Computed values

Within HSE06 hybrid DFT, Ba4Hg5O8I2 (P-1, no. 2) is found to have a calculated smallest valence-to-conduction band separation at the same k-point of 3.00 eV.

ZrHfO4 (I41/a, no. 88) (lattice fixed to that of ZrGeO4) was studied in DFT (PBEsol), where its electron effective mass m* equals 1.02 m_0.

PtCuIn3Sn (R3m, no. 160) was studied in r²SCAN+rVV10, where its calculated band gap equals 0.00 eV.

ThMnRh2 (Fm-3m, no. 225) was studied in r²SCAN, from the Fermi surface, where its ⟨ħω_p⟩ equals 4.39 eV.

ε-TiH2 (I4/mmm) (at 9 GPa) was studied in AM05, where its calculated band gap equals 0.00 eV. As measured, TiH2 (Fm-3m) at ambient pressure has a band gap of 0 eV (metallic, no gap).

Within DFT (PBEsol), Cu3Au-type PtCu3 is found to have a density of electronic states g(E) within roughly 0.2 eV on either side of the Fermi level of 0.461 states/eV per atom, a ⟨vF⟩ of 5.043 10⁵ m/s, a polarization-averaged intraband plasma energy of 6.609 eV and a ⟨ρλ⟩ (orientational average) of 8.619 10⁻¹⁶ Ω m².

Within HSE06 hybrid DFT, SbOCl (antimonyl chloride) (P21/c, no. 14) is found to have a calculated band gap of 4.22 eV.

Within GW (G0W0 from PBE), Mo2SeTe3 (P3m1, no. 156) (uniaxial [11-20] strain of +2%) is found to have a calculated Eg (direct) of 1.124 eV.